We ran r2SCAN on RuSb (P6/mmm) and found that its theoretical band gap is 0.0 eV. Experimentally, RuSb (Pnma) has a band gap of 0 eV (a metal, no gap).

We ran HSEsol on c-Si and found that its theoretical band gap is 1.1 eV. When it is measured, the band gap is 1.1 eV (bulk).

When LiPO3 (Aem2) is calculated with DD-r2SCANH, the theoretical band gap is 10.3 eV.

When WZn3N4 (P63mc) is calculated with r2SCAN, the theoretical band gap is 3.1 eV. Experiment gives WZn3N4 (Pmn21) a band gap of 4.0 eV (powder, diffuse reflectance).

When LiAsTeO6 (P312) is calculated with r2SCAN+rVV10, the theoretical band gap is 3.5 eV.

When GaYN2 (P3m1) is calculated with PBEsol, the theoretical band gap is 0.9 eV.

When SnLiP (P3m1) is calculated with r2SCAN, the theoretical band gap is 0.7 eV.

We ran HSE06 on Au3CsS2 (P-3m1) and found that its theoretical band gap is 3.2 eV.